Compound	Symmetry	Functional	Volume [Å^3/atom]	observed
CaCu9Sn4	I4/mcm	r²SCAN	16.2	-
Pb2SnSTe2	I4/mmm	r²SCAN	31.8	-
tetragonal RhPt2Cu	P4/mmm, No. 123	r²SCAN	14.1	-
cubic CdPo	F-43m, No. 216	r²SCAN	38.5	volume 37.01 Å³/atom (diffraction)